Crystal	Space group	Case	Functional	Remark	Result	experimental value
GaAs0.5625Sb0.4375–In0.625Al0.1875Ga0.1875As heterointerface (substrate: InP(001))	-	-	HSE06 with spin–orbit coupling	-	conduction band offset ΔEc (positive if lower in GaAs0.5625Sb0.4375) -0.279 eV; valence band offset ΔEv (positive if lower in In0.625Al0.1875Ga0.1875As) 0.445 eV; computed energy gap of GaAs0.5625Sb0.4375 0.690 eV; computed energy gap of In0.625Al0.1875Ga0.1875As 0.856 eV	-
I4/mmm TiAl3(112)/R-3 BaSnF6(10-10) interface	-	-	r²SCAN+rVV10	-	smallest cross-interface atomic separation 1.77 angstrom; interface dipole (ID) -0.50 eV	-
Ba2SnP2	No. 14	-	r²SCAN+rVV10	-	main component Vzz of the EFG tensor at Sn 20.5 ×10²¹ V/m²; asymmetry parameter of the electric field gradient at Sn 0.50	-
Sc4FeRh3	No. 229	-	DFT (r2SCAN)	the magnetic order is undecided	magnetic moment 0.00 Bohr magnetons per atom	-
BiOsSe	No. 14	-	DFT (r2SCAN)	-	dNN(Os–Se) 2.45 angstrom; dNN(Bi–Os) 2.74 angstrom	-
C18H15Cl2N3O2	No. 2	-	hybrid DFT (HSE06)	-	computed energy band gap 4.11 eV	-
Ba2GeSe4	No. 40	temperature: 300 K	r²SCAN+rVV10	-	lattice contribution to the thermal conductivity along a within one grain of size 100 nm 0.45 W m-1 K-1; lattice contribution to the thermal conductivity along b within one grain of size 100 nm 0.43 W m-1 K-1; intragranular κ_lat along the c axis (grain size 100 nm) 0.47 W m-1 K-1	-
Mg2RuB6	No. 55	-	DFT (r2SCAN)	-	Im ε_inter at ħω = 0.5 eV 26; Im ε_inter at ħω = 0.75 eV 19; Im ε_inter at ħω = 1 eV 13; Im ε_inter at ħω = 1.25 eV 9.9; Im ε_inter at ħω = 1.5 eV 12; Im ε_inter at ħω = 2 eV 10	-
Ca3Ge2P4	No. 14	-	DFT (r2SCAN)	-	cell volume per atom 22.7 A^3/atom	volume 22.60 Å³/atom (diffraction)
C9H13N5S2	No. 2	-	r²SCAN+rVV10	-	mh* at 32° from [1−10] 3.5 m_e; mh* at 21° from [110] 6.7 m_e; mh* at 9° from [10−1] 10 m_e	-
antiperovskite Fe3RhN	-	-	r²SCAN with spin–orbit coupling	-	net spin magnetization 1.98 T	net moment 1.66 μB/atom (from the saturation magnetisation)
olivine-type NaTbGeO4	-	-	DFT (r2SCAN)	-	max. phonon frequency 855 cm-1; zone-center wavenumber νLO of the highest longitudinal mode 855 cm-1; mean vibrational frequency 343 cm-1; Debye characteristic temperature from the first moment of the phonon spectrum 658 K; largest phonon DOS gap 104 cm-1; ZPVE 63.7 meV per atom	-
Sr2PdPt	No. 123	-	DFT (r2SCAN)	-	hyperbolic window width 0.00 eV; average interband contribution to Im(ε) in the 800–2500 nm range 29	-
La4PtIn3	No. 25	same cell size and shape as La4NiIn3	r²SCAN+rVV10	-	electronic density of states near the Fermi level (within about 0.2 eV) 0.804 states/eV per atom	-
V2CuSn	No. 123	-	DFT (r2SCAN)	-	DOS at the Fermi level (SOC included) 0.39 per eV per atom	-
BaSrAuZn	No. 216	-	DFT (r2SCAN)	-	intraband plasma frequency 4.58 eV; vF,rms 5.12 ×10⁵ m/s; ρ0 × λ 13.1 ×10⁻¹⁶ Ω m²	-
Na2LiBi	P63/mmc	-	r²SCAN+rVV10	-	unsigned quadrupole coupling constant (QCC) of Li 0.196 MHz; highest-frequency Li NQR line 0.098 MHz; main component Vzz of the EFG tensor at Bi 15.5 ×10²¹ V/m²; asymmetry parameter of the electric field gradient at Bi 0.00; unsigned quadrupole coupling constant (QCC) of Bi 158 MHz; highest-frequency Bi NQR line 26.4 MHz	-
LaGaAl3	No. 107	-	OFR2	-	cell volume per atom 20.3 A^3/atom	-
PtIn6Ge2O9	No. 225	Sb atom occupying a Ge lattice site, optimal growth conditions for forming the defect	r²SCAN with HSE06 band edges	-	defect formation energy of the +1 charge state for EF at the valence band edge 1.57 eV; defect formation energy of the 0 charge state for EF at the valence band edge 3.42 eV; defect formation energy of the -1 charge state for EF at the valence band edge 5.06 eV	-
C4H8N2O3	No. 14	-	hybrid DFT (HSE06)	-	computed energy band gap 6.05 eV	-
Sc3AsP2	No. 62	-	DFT (r2SCAN)	-	scandium 3d density of states at the Fermi energy per eV per scandium atom 0.13; arsenic 4s density of states at the Fermi energy per eV per arsenic atom 0.00; arsenic 4p density of states at the Fermi energy per eV per arsenic atom 0.097; phosphorus 3p density of states at the Fermi energy per eV per phosphorus atom 0.082	-
Cd3Te2Se	Cc	V on Cd's site, site 4a at 0 0.08 0	r²SCAN+rVV10 with HSE06 band edges	-	zero-phonon transition energy for hole capture by the q = 0 defect 0.91 eV; Franck–Condon shift for hole capture at charge 0 0.27 eV; mean energy of the phonons coupled to hole capture by a centre of charge 0 18 meV; lower limit on the Huang–Rhys factor for hole capture by a center of charge 0 14.9; classical barrier for nonradiative hole capture in charge state 0 0.39 eV; photoluminescence peak energy for radiative recombination of a valence-band hole with the defect in charge state 0 0.65 eV	-
Sr6IrPd	No. 12	-	r²SCAN+rVV10	-	ratio of absorption cross-section to particle volume for a small sphere suspended in water at wavelengths of 400 to 700 nm 41 μm²/μm³; ratio of absorption cross-section to particle volume for a small sphere suspended in water at wavelengths of 700 to 1350 nm 8.8 μm²/μm³	-
Cu2Al2Te3S	C2	at 300 K	r²SCAN+rVV10	-	a-axis lattice thermal conductivity 8.2 W m-1 K-1; κL along b 7.2 W m-1 K-1; LTC along the c-axis 7.8 W m-1 K-1	-
Sc2CuAl	No. 225	-	DFT (r2SCAN)	-	E_form -0.35 eV atom⁻¹	-
RbYS2	No. 166	H interstitial, optimal growth conditions for forming the defect	r²SCAN+rVV10 with HSE06 band edges	-	defect formation energy of the +1 charge state for EF at the valence band edge 0.05 eV; defect formation energy of the -1 charge state for EF at the valence band edge 4.26 eV	-
YIn2Sn	P4/mmm	-	DFT (r2SCAN)	-	computed band gap including spin-orbit coupling 0.00 eV	-
C44H30N4	P-1	-	r²SCAN+rVV10	-	cell volume per atom 9.6 A^3/atom	-
HgNi2I6	No. 162	-	r²SCAN+U+rVV10	-	hole effective mass in the ab plane 1.1 m_e; hole effective mass along the c axis 2.3 m_e	-
Li4P2O7	No. 2	-	DFT (r2SCAN)	-	F_vib including zero-point energy at 50 K 94 meV per atom; F_vib including zero-point energy at 100 K 93 meV per atom; F_vib including zero-point energy at 200 K 87 meV per atom; F_vib including zero-point energy at 298 K 75 meV per atom; F_vib including zero-point energy at 600 K 9 meV per atom; F_vib including zero-point energy at 1000 K -131 meV per atom	-
Ca2RuAsO6	No. 12	-	MACE-MPA-0 (machine-learned potential)	-	bulk modulus B 156 GPa	-
YAgSSe	No. 4	P = 8 GPa	hybrid DFT (HSE06)	-	longest center-to-vertex distance in the Y coordination polyhedron 2.804 angstrom; ΔV/V0 -10.16 %	-